{"compound": "Si₆CGe₅", "space_group": "C2, monoclinic", "method": "SevenNet-0 (machine-learned potential)", "formation enthalpy [eV/atom]": 0.10}
{"compound": "Ca₂GeS₃", "space_group": "P3̄m1, trigonal", "method": "DFT (PBEsol)", "formation enthalpy [eV/atom]": -1.52}
{"compound": "Pu₂Cl₂F₃", "space_group": "C2/m, monoclinic", "method": "DFT (r2SCAN)", "formation enthalpy [eV/atom]": -3.38}
{"compound": "Cu₂GeSe₃", "space_group": "Cc, monoclinic", "measured": "formation enthalpy = -173.9 kJ/mol (powder, 298 K, EMF with a solid Cu+ electrolyte)", "method": "hybrid DFT (HSE06)", "formation enthalpy [eV/atom]": -0.35}
{"compound": "NbMo2B4", "space_group": "Immm", "method": "DFT (r2SCAN)", "formation enthalpy [eV/atom]": -0.62}
{"compound": "Ti₂RhZn", "space_group": "Fm3̄m, cubic", "method": "DFT (PBEsol)", "formation enthalpy [eV/atom]": -0.42}
{"compound": "Ca₂BiF", "space_group": "Cmcm, orthorhombic", "method": "r2SCAN+rVV10", "formation enthalpy [eV/atom]": -2.29}
{"compound": "Sc2PdSi3", "space_group": "Fmmm", "method": "DFT (r2SCAN)", "formation enthalpy [eV/atom]": -0.80}
{"compound": "Sc₃IrGa₂Al₃", "space_group": "P6̄2m, hexagonal", "method": "hybrid DFT (HSE06)", "remark": "doubtful: it includes the strain energy of another functional's geometry", "formation enthalpy [eV/atom]": -0.91}
{"compound": "FeCoPtNi₅", "space_group": "Pmm2, orthorhombic", "method": "PET-OMat-S (machine-learned potential)", "formation enthalpy [eV/atom]": -0.07}
{"compound": "CaB2GeO6", "space_group": "R-3", "method": "DFT (LDA)", "remark": "doubtful: it includes the strain energy of another functional's geometry", "formation enthalpy [eV/atom]": -2.73}
{"compound": "Sc₂Zn₂Ga", "space_group": "C2/m, monoclinic", "method": "DFT (r2SCAN)", "formation enthalpy [eV/atom]": -0.46}
{"compound": "ZrRhAl₅", "space_group": "P4/mmm, tetragonal", "method": "DFT (PBEsol)", "formation enthalpy [eV/atom]": -0.63}
{"compound": "PbInNpBr₆", "space_group": "P3̄1c, trigonal", "method": "r2SCAN+rVV10", "formation enthalpy [eV/atom]": -1.32}
{"compound": "LaZrIr", "space_group": "P4/nmm", "method": "DFT (PBEsol)", "formation enthalpy [eV/atom]": -0.63}
{"compound": "Na₂BaSiSe₄", "space_group": "I4̄2m, tetragonal", "method": "DFT (r2SCAN)", "formation enthalpy [eV/atom]": -1.38}